Simulation summary

We ran EAM (force field) on Cu and found that its polycrystalline shear modulus in the Voigt-Reuss-Hill approximation is 47.95 GPa, its modulus of elasticity (Hill average) is 128.9 GPa, its single-crystal elastic constant C11 is 170.0 GPa, its single-crystal elastic constant C12 is 121.8 GPa, its single-crystal elastic constant C44 is 75.80 GPa and its Voigt-Reuss-Hill Poisson ratio ν_VRH is 0.344. Experimentally, it has a shear modulus of 48.3 GPa (293 K, 99.9% purity), a Young's modulus of 120 GPa (fcc), a C11 of 176.2 GPa (0 K, adiabatic), a C12 of 121.4 GPa (A1, single crystal, 298 K, adiabatic), a C44 of 75.3 GPa (fcc, single crystal, 298 K) and a Poisson's ratio of 0.34 (fcc, 293 K).
We ran PET-OMAD-S (machine-learned potential) on AgInTe2 chalcopyrite and found that its polycrystalline shear modulus in the Voigt-Reuss-Hill approximation is 16.06 GPa, its modulus of elasticity (Hill average) is 42.51 GPa, its single-crystal elastic constant C11 is 53.22 GPa, its single-crystal elastic constant C12 is 33.62 GPa, its single-crystal elastic constant C13 is 33.42 GPa and its single-crystal elastic constant C33 is 53.67 GPa.
When layered CoLiO2 is calculated with PBEsol, the polycrystalline shear modulus in the Voigt-Reuss-Hill approximation is 92.11 GPa, the modulus of elasticity (Hill average) is 232.1 GPa, the single-crystal elastic constant C11 is 370.6 GPa, the single-crystal elastic constant C12 is 114.4 GPa and the single-crystal elastic constant C13 is 76.51 GPa. In experiments on it, the shear modulus is 80 GPa (pulse-echo ultrasound) and the Young's modulus is 191 GPa (nanoindentation).
When MgO2Pb (P4mm) is calculated with PBE+D3(BJ), the polycrystalline shear modulus in the Voigt-Reuss-Hill approximation is 17.56 GPa, the modulus of elasticity (Hill average) is 45.57 GPa, the single-crystal elastic constant C11 is 120.3 GPa, the single-crystal elastic constant C12 is 93.77 GPa and the single-crystal elastic constant C13 is 16.56 GPa.